Simulation summary

r²SCAN gives AuPdFe2 (P4/mmm, tetragonal) an orbital-resolved DOS at EF for Fe 3d (eV⁻¹ per Fe atom) of 0.74, an orbital-resolved DOS at EF for Pd 4d (eV⁻¹ per Pd atom) of 0.24 and an orbital-resolved DOS at EF for Au 5d (eV⁻¹ per Au atom) of 0.12.

GGA-PBEsol gives Au substituting for Mg in MgZn2WN4 (I-42m) (1 in 5) a net μ_spin per cell of 1 μB and a maximum site-projected spin moment of 0.282 μB.

r²SCAN gives CoGdH3 (Cmcm, orthorhombic) an electron band mass of 0.61 mₑ.

r2SCAN+rVV10 predicts that TiBa3S5 (I4/mcm, tetragonal) has a band-gap shift per unit pressure of -32.5 meV/GPa, a computed ∂Eg/∂(ln V) of 1.43 eV, a computed dE_g^dir/d ln V of 1.43 eV and a bulk modulus under hydrostatic loading of 44.1 GPa.

r2SCAN+rVV10 predicts that PbTe (P63/mmc) has a main component Vzz of the EFG tensor at Pb of -3.92 ×10²¹ V/m², a lead electric field gradient (EFG) asymmetry parameter of 0.00, a main component Vzz of the EFG tensor at Te of 6.85 ×10²¹ V/m² and a tellurium electric field gradient (EFG) asymmetry parameter of 0.00.

r²SCAN gives AlCu6Si (Pmm2, orthorhombic) a V/N of 11.8 Å³ per atom.

r²SCAN predicts that Ga5In2Ag4 (Immm, orthorhombic) has a main component Vzz of the EFG tensor at Ag of 2.87 ×10²¹ V/m², a silver electric field gradient (EFG) asymmetry parameter of 0.11, a main component Vzz of the EFG tensor at In of 3.79 ×10²¹ V/m², an indium electric field gradient (EFG) asymmetry parameter of 0.50, a magnitude of e²qQ/h at the In site of 70.8 MHz and a position of the highest-frequency peak in the indium NQR spectrum of 11.6 MHz.

r2SCAN with spin–orbit coupling gives Rh6CrW (P4/mmm, tetragonal) a tungsten orbital moment m_orb for S ∥ c of -0.011 μB and an orbital moment of W for a-axis magnetisation of -0.023 μB.

r²SCAN predicts that Pd2AuBi2 (Immm) has a Fermi-level density of states g(EF) in the presence of SOC of 0.41 per eV per atom.

GGA-PBEsol gives AgZnAsO4 (I-4) a V/N of 14.5 Å³ per atom.

HSE06 with spin–orbit coupling gives electrons in cubic SrSi2 a maximum power factor divided by relaxation time at room temperature of 17 ×10¹⁰ W/(m K² s), a maximum power factor divided by relaxation time at 600 K of 24 ×10¹⁰ W/(m K² s) and a maximum power factor divided by relaxation time at 900 K of 28 ×10¹⁰ W/(m K² s).

r2SCAN+U+rVV10 predicts that TlAg2MoBr8 (P-1) has a thallium 6s occupation number per atom of 1.2, a DOS-weighted average of E − E_VBM over occupied Tl 6s states of -6.66 eV, a thallium 6p occupation number per atom of 1.4, a silver 4d occupation number per atom of 9.9, a DOS-weighted average of E − E_VBM over occupied Ag 4d states of -2.18 eV and a molybdenum 4d occupation number per atom of 4.6.

v2-sregTM gives ε-Fe3N a magnetic moment of 1.62 Bohr magnetons per atom. In the lab, it shows a net moment of 1.5 μB/atom.

HSE predicts that AuBe5-type Ni5Zr (F-43m, cubic) has a formation enthalpy of -0.32 eV atom⁻¹. In the lab, it shows a formation enthalpy of -209.9 kJ/mol (powder, calorimetry).

r2SCAN+rVV10 predicts that FeC6N6H4 (P21/c) (remark: without LO-TO splitting) has a top zone-centre optical mode of 3098 1/cm.

r²SCAN gives RhCrHf2 (P4/mmm, tetragonal) a reflectance at a wavelength of 450 nm of 45 %, a reflectance at a wavelength of 550 nm of 47 %, a reflectance at a wavelength of 633 nm of 51 % and a reflectance at a wavelength of 650 nm of 52 %.